Simulation summary

1. B1 GaN: GW (G₀W₀@r2SCAN) theoretical direct band gap 4.016 eV [measured: GaN (wurtzite, P63mc): band gap = 3.5 eV (300 K)]
2. BiSrSe3 (C2/m): HSE06 theoretical direct band gap 1.716 eV
3. Si2H4O2SSe (Pc): HSE06+D3 theoretical direct band gap 4.492 eV, harmonic mean of the directional hole effective masses 2.700 m0
4. Ca4Se2BrCl3 (Cm): GW (G₀W₀@r2SCAN) theoretical direct band gap 5.727 eV
5. Ga4SiO8 (001) surface (C2/m), slab thickness = 15.1 Å: r2SCAN+D3(BJ) theoretical direct band gap 1.812 eV
6. ZnPb2F6 (I4/mmm): DD-r2SCANH theoretical direct band gap 7.589 eV, median photon energy hν for optical transitions 11.90 eV
7. CdRbAsBr3Cl3 (P1), in the RbCdSbBr3Cl3 lattice: HSE06 theoretical direct band gap 4.091 eV
8. RbCuC2 (P4/mmm), (110) surface, 6.3 Å film: HSE06 theoretical direct band gap 3.407 eV
9. ordered Cd0.2Zn0.8S0.4Te0.6 (11-20) surface (R3m), slab thickness = 8.3 Å: HISS+SOC theoretical direct band gap 2.779 eV
10. GaIn2N3 (P-3m1), at 10 GPa: HSE06 theoretical direct band gap 2.115 eV
11. NaPbTlBr6 (P312): r2SCAN theoretical direct band gap 1.717 eV
12. Sc2Mg2S3Te2 (P-3m1): HSE06+D3 theoretical direct band gap 2.721 eV
13. GaAl2BN4 (P3m1): PBEsol theoretical direct band gap 3.469 eV
14. Cd3Ca2Se4Te (Cm), +0.75% strain applied along the [100] axis: optB88-vdW theoretical direct band gap 1.095 eV
15. AlBN2 (P3m1), at 2.5 GPa: PBEsol theoretical direct band gap 5.088 eV
16. chalcopyrite ZnGeP2 (I-42d), ε_biax = +1% in the (110) plane, all other strains zero: HSE06 theoretical direct band gap 2.140 eV, strain energy per atom 2.544 meV atom⁻¹, mean in-plane stress (negative in compression) 1.978 GPa [measured: unstrained ZnGeP2 (I-42d): smallest direct gap = 2.39 eV (300 K, reflectance spectra)]
17. Al3NP2 (P3m1), at 5 GPa: B3PW91 theoretical direct band gap 1.448 eV
18. Mg4SeTe3 (R3m): M06-2X theoretical direct band gap 4.796 eV
19. InLi2RbBr5Cl (P1), at 1 GPa: r2SCAN theoretical direct band gap 3.602 eV
20. ordered Hg0.25Zn0.75S0.25Te0.75 (11-20) surface (P3m1), slab thickness = 10.6 Å: PBEsol theoretical direct band gap 1.137 eV
21. ZrKNO5 (C2/c): LDA theoretical direct band gap 2.833 eV
22. GaNaAsH (P3m1): evGW0@r2SCAN theoretical direct band gap 2.661 eV
23. CdAlSbTe (R3m): MGGAC theoretical direct band gap 2.467 eV
24. PdRb2N2O4Cl2 (100) surface (Cmce), slab thickness = 7.6 Å: r2SCAN+SOC theoretical direct band gap 2.344 eV
25. InSc2BN4 (Pm): MS2 theoretical direct band gap 1.299 eV
26. Sr2GeO4 (I4/mmm), (001) biaxial strain, ε = +2%: TASK theoretical direct band gap 4.600 eV
27. BaSe2S (P-421m), -3% strain applied along the [100] axis: mBEEF theoretical direct band gap 1.557 eV
28. CaWO4 (I41/a), -1.5% uniaxial strain along [001]: WC theoretical direct band gap 4.163 eV
29. AlAsO4 (I-4): PBEsol theoretical direct band gap 4.381 eV
30. BiNbO4 (C2/c): MS1 theoretical direct band gap 2.944 eV [measured: BiNbO4 (P-1): optical gap = 3.36 eV (at an unstated temperature, by diffuse reflectance, on a polycrystal)]
31. CdBaPF (P4/nmm): PBEsol+D3(BJ) theoretical direct band gap 1.116 eV
32. tetragonal PbO, -3% strain applied along the [001] axis: HSE06 theoretical direct band gap 3.293 eV [measured: unstrained PbO (P4/nmm): smallest direct gap = 2.84 eV (300 K, optical absorption)]